Calculated properties

When CaMo2O4 (I41/amd) is calculated with WC, the magnetization M is 0.0 μ_B/atom.

When ordered Hf0.5Ti0.5N (No. 166) (temperature: 1600) is calculated with PET-MAD, the thermal expansion anisotropy (α_max − α_min along the cell axes) from 300 K to 1600 K in MD with a universal potential is 1.4 ppm/°C.

We ran HSE on hole carriers in TmCuGe (No. 194) and found that its thermoelectric power (TEP) at 600 K with doping of 1e+18 per cubic centimetre is -21 μV K⁻¹, its thermoelectric power (TEP) at 600 K with doping of 1e+19 per cubic centimetre is -21 μV K⁻¹, its thermoelectric power (TEP) at 600 K with doping of 1e+20 per cubic centimetre is -20 μV K⁻¹ and its thermoelectric power (TEP) at 600 K with doping of 1e+21 per cubic centimetre is -13 μV K⁻¹.

When CdBe2HgS4 (No. 121) is calculated with PET-OMat-S (machine-learned potential), the average volume per atom is 20 A^3/atom.

When CdZn4Se4S (No. 44) is calculated with AMSET without the carriers' screening of phonons (r2SCAN's bands fitted to HSE06's, with spin-orbit coupling), the AMSET electron drift mobility at T = 900 K is 76 cm2/V·s, the (S²σ)_max (n-type, T = 900 K, AMSET) is 4.8 μW/(cm K²), the n-type Seebeck coefficient S (10¹⁹ cm⁻³, 900 K, AMSET) is -206 μV K⁻¹, the peak n-type ZT at 900 K with an assumed lattice thermal conductivity is 0.34, the AMSET-calculated n-type mobility at 900 K along the axis with the second-highest mobility is 76 cm2/V·s and the electron POP scattering rate at 900 K (undoped crystal) is 131.6 per ps.

We ran r2SCAN+SOC on holes in Sr2PtTeO6 (C2/m) and found that its thermoelectric power (TEP) at 300 K with doping of 1e+18 per cubic centimetre is 708 μV K⁻¹, its thermoelectric power (TEP) at 300 K with doping of 1e+19 per cubic centimetre is 510 μV K⁻¹, its thermoelectric power (TEP) at 300 K with doping of 1e+20 per cubic centimetre is 312 μV K⁻¹ and its thermoelectric power (TEP) at 300 K with doping of 1e+21 per cubic centimetre is 120 μV K⁻¹.

When Ba3Zn2Ga (No. 15) is calculated with r²SCAN, the zinc electric field gradient (Vzz) is -6.36 ×10²¹ V/m², the ηQ(Zn) is 0.26, the absolute value of the nuclear quadrupole coupling constant of zinc is 18.8 MHz, the highest ν_NQR(Zn) is 5.55 MHz, the gallium electric field gradient (Vzz) is -5.86 ×10²¹ V/m² and the ηQ(Ga) is 0.80.

When Ti3Te (No. 221) is calculated with r²SCAN, the titanium electric field gradient (Vzz) is -8.58 ×10²¹ V/m², the ηQ(Ti) is 0.04, the absolute value of the nuclear quadrupole coupling constant of titanium is 51.3 MHz, the highest ν_NQR(Ti) is 11.0 MHz, the tellurium electric field gradient (Vzz) is -0.11 ×10²¹ V/m² and the ηQ(Te) is 0.00.

When LaAl3Ge3 (No. 148) is calculated with r²SCAN, the interband part of Im ε(ω) at a photon energy of 0.5 eV is 0.22, the interband part of Im ε(ω) at a photon energy of 0.75 eV is 0.51, the interband part of Im ε(ω) at a photon energy of 1 eV is 5.9, the interband part of Im ε(ω) at a photon energy of 1.25 eV is 16, the interband part of Im ε(ω) at a photon energy of 1.5 eV is 17 and the interband part of Im ε(ω) at a photon energy of 2 eV is 15.

When KNaB2Cl8 (No. 148) is calculated with r2SCAN+rVV10, the in-plane (ab) hole effective mass is 8.3 m0 and the mh* along c is 4.6 m0.

We ran HSE on CsYGeI6 (No. 149) and found that its calculated minimum direct band gap is 3.78 eV, its calculated band gap including spin-orbit coupling is 3.58 eV and its calculated lowest direct bandgap including spin-orbit interaction is 3.58 eV.

When Sr4Zn3F14 (P-62m) is calculated with HSE, the ion-clamped dielectric constant is 2.25, the refraction index is 1.50, the Δn is 0.003, the reflectance in the transparent region below the gap is 0.040 and the αe is 19.8 Å³ per formula unit.

When SiS2 (bulk chain structure of edge-sharing tetrahedra, Ibam) at ambient pressure is measured, the highest zone-centre phonon is 630 cm⁻¹ (Raman). We ran DFT-LDA on HP1-SiS2 (under 8 GPa) (remark: without LO-TO splitting) and found that its highest optical phonon frequency at Γ is 606 cm^-1.

When YPd6O8 (No. 225) is calculated with r²SCAN, the net magnetization is 0.039 T and the spin polarization at EF is -42 %.

When the 4H-SiC/amorphous La0.9Ti0.1O1.55 interface is calculated with r²SCAN (remark: a learned potential made the glass), the gate dielectric density is 6.003 g/cc and the ε∞ of the gate dielectric is 4.311.

When ordered Ga0.75Al0.25N (No. 215) (temperature: 300 K) is calculated with r²SCAN, the median phonon mean free path for heat conduction is 360 nm, the median group velocity vg of the heat carriers is 4.4 km s⁻¹ and the τ_median of heat-conducting phonons is 72 ps.